Computed values

V2Rh3Si (Cmmm, no. 65) was studied in r2SCAN, where its saturation magnetization equals 0.084 T and its spin polarization P at the Fermi energy equals 36 %.
Within r2SCAN, Ce5Rh4 (Pnma, no. 62) is found to have a saturation magnetization of 0.25 T and a spin polarization P at the Fermi energy of 58 %.
Within r2SCAN, Y4ScAl2 (R-3m, no. 166) is found to have a saturation magnetization of 0.13 T and a spin polarization P at the Fermi energy of 46 %.
Within r2SCAN, La3Co (Cmcm, no. 63) is found to have a saturation magnetization of 0.041 T and a spin polarization P at the Fermi energy of 2 %.
Within r2SCAN+U, TlCr(SO4)2 (C2/m, no. 12) (remark: the magnetic order is undecided) is found to have a saturation magnetization of 0.21 T.
EuIn2P2 (P63/mmc, no. 194) was studied in r2SCAN+rVV10, where its saturation magnetization equals 0.65 T and its spin polarization P at the Fermi energy equals 100 %. In the lab, it shows a saturation moment per atom of 1.408 μB (hexagonal layered Zintl phase, single crystal, magnetization).
Within r2SCAN, Co3Ta2S8 (Pbam) is found to have a saturation magnetization of 0.14 T and a spin polarization P at the Fermi energy of -99 %.
Within r2SCAN+rVV10, Rb3LiCu2Br8 (P-3m1) is found to have a saturation magnetization of 0.054 T and a spin polarization P at the Fermi energy of -100 %.